{"formula": "Cu3InTiTe4", "sg": "P21/m", "xc": "HSE06 hybrid DFT", "computed band-gap energy [eV]": 0.9}
{"formula": "monoclinic CoAl(BO₃)₂", "sg": "P2/c", "xc": "DD-r²SCANH", "computed band-gap energy [eV]": 4.5}
{"formula": "monoclinic Pd₈AuSe₂", "sg": "Cm", "xc": "r2SCAN meta-GGA", "computed band-gap energy [eV]": 0.0}
{"formula": "orthorhombic Ti₂VSi₃", "sg": "Amm2", "case": "+1% (010) biaxial strain", "xc": "DFT (PBEsol)", "computed band-gap energy [eV]": 0.0}
{"formula": "LuSe2", "sg": "P4/nmm", "xc": "LAK", "computed band-gap energy [eV]": 0.0}
{"formula": "trigonal Se", "xc": "HSE06+D3(BJ)", "computed band-gap energy [eV]": 1.6, "measured": "band gap 1.8 eV (grey (trigonal))"}
{"formula": "monoclinic Al₄SiGe₃P₄", "sg": "Cm", "xc": "r²SCAN+SOC", "computed band-gap energy [eV]": 0.9}
{"formula": "Pd", "sg": "Fm-3m", "case": "-0.75% biaxial strain in the (111) plane", "xc": "optB86b-vdW", "computed band-gap energy [eV]": 0.0, "measured": "unstrained Pd (Fm-3m): band gap 0 eV (a metal, no gap)"}
{"formula": "rhombohedral MgMnF₆", "sg": "R3̄", "xc": "HSE06 hybrid DFT", "computed band-gap energy [eV]": 5.2}
{"formula": "orthorhombic InGaSTe", "sg": "Ima2", "case": "at 3 GPa", "xc": "r2SCAN meta-GGA", "computed band-gap energy [eV]": 0.3}
{"formula": "rhombohedral Pb₃SiGe₄", "sg": "R3m", "xc": "optB88-vdW", "computed band-gap energy [eV]": 0.0}
{"formula": "Mg2Ge3O8", "sg": "C2/m", "xc": "HSE06 hybrid DFT", "computed band-gap energy [eV]": 5.3}
{"formula": "Ce6N5", "sg": "C2/m", "xc": "HSE06 hybrid DFT", "computed band-gap energy [eV]": 0.0}
{"formula": "monoclinic Mg₄ZnS₃Se₂", "sg": "Cm", "xc": "DFT (PBEsol)", "computed band-gap energy [eV]": 2.4}
{"formula": "monoclinic Sr₂LaYAg₂Se₆", "sg": "Cm", "case": "with the lattice vectors of Sr₂YLuAg₂Se₆", "xc": "r²SCAN-L", "computed band-gap energy [eV]": 0.9}
{"formula": "monoclinic C₁₃H₁₁N₇O₃", "sg": "P2/c", "xc": "HSE06 hybrid DFT", "computed band-gap energy [eV]": 3.2}
{"formula": "FrKNaBi", "sg": "P-3m1", "case": "on the lattice of FrKNaSb", "xc": "N12-SX", "computed band-gap energy [eV]": 0.2}
{"formula": "Fe3Pt2Pd5", "sg": "P4/mmm", "xc": "MN15-L", "computed band-gap energy [eV]": 0.0}
{"formula": "orthorhombic YIn₂GaN₄", "sg": "Pmm2", "xc": "mTASK", "computed band-gap energy [eV]": 1.7}
{"formula": "hexagonal ordered MnTe₀.₅Se₀.₅", "sg": "P6̄m2", "xc": "HSE06 hybrid DFT", "computed band-gap energy [eV]": 1.6, "measured": "MnTe0.5Se0.5 (alloy, P63mc): band gap 2.7 eV (film, UV-visible optical transmission)"}
{"formula": "orthorhombic Li₃TaO₄", "sg": "Pmn2₁", "case": "at 5 GPa", "xc": "DD-r²SCANH", "computed band-gap energy [eV]": 6.9, "measured": "Li3TaO4 (alloy, Fm-3m) at ambient pressure: band gap 4.65 eV"}
{"formula": "tetragonal BaPt₂S₃", "sg": "P4₁2₁2", "xc": "r2SCAN meta-GGA", "computed band-gap energy [eV]": 1.2}
{"formula": "tetragonal MgCdPt₂In₂", "sg": "P4̄m2", "case": "+2% (001) biaxial strain", "xc": "r2SCAN meta-GGA", "computed band-gap energy [eV]": 0.0}
{"formula": "SrLaCuTeS2", "sg": "Cmcm", "xc": "HSE06 hybrid DFT", "computed band-gap energy [eV]": 1.7}
{"formula": "monoclinic Ge₃TiO₈", "sg": "P2/m", "xc": "MS2", "computed band-gap energy [eV]": 1.7}
{"formula": "rhombohedral CaPdCl₆", "sg": "R3̄m", "case": "with the lattice vectors of SrPdCl₆", "xc": "M05-2X", "remark": "doubtful: the run may have ended in a false, metastable or unconverged electronic or spin state", "computed band-gap energy [eV]": 4.2}
{"formula": "trigonal NbSn₄S₈Se₂", "sg": "P3m1", "case": "+4.5% shear, axes [112̄0] and [0001]", "xc": "DFT-LDA", "computed band-gap energy [eV]": 0.0}
{"formula": "tetragonal Rh₃Pt₃Au₂Zn₄", "sg": "I4/mmm", "case": "under uniaxial strain of -1.6% in the [001] direction", "xc": "DFT (PBEsol)", "computed band-gap energy [eV]": 0.0}
{"formula": "orthorhombic SnAlF₅", "sg": "Immm", "xc": "vdW-DF2", "computed band-gap energy [eV]": 3.9}
{"formula": "tetragonal Nb₄N₅", "sg": "I4/m", "case": "+0.8% (001) biaxial strain", "xc": "DFT (PBEsol)", "computed band-gap energy [eV]": 0.0}
{"formula": "orthorhombic MgB₂C₂", "sg": "Pnnm", "case": "at 15 GPa", "xc": "DSH", "computed band-gap energy [eV]": 1.9}
{"formula": "cubic BaSnF₆", "sg": "Fm3̄m", "case": "-0.8% (111) biaxial strain", "xc": "MS0", "computed band-gap energy [eV]": 6.6}